compound; symmetry; system; theory; volume [Å³ per atom]; observed
anatase TiO2; No. 141; at 4.5 GPa; GFN1-xTB (tight binding); 10; TiO2 (I41/amd) at ambient pressure: volume = 12.01 Å³/atom (diffraction)
Au2Na; Fd-3m; -; GGA-PBEsol; 20; volume = 20.16 Å³/atom (diffraction)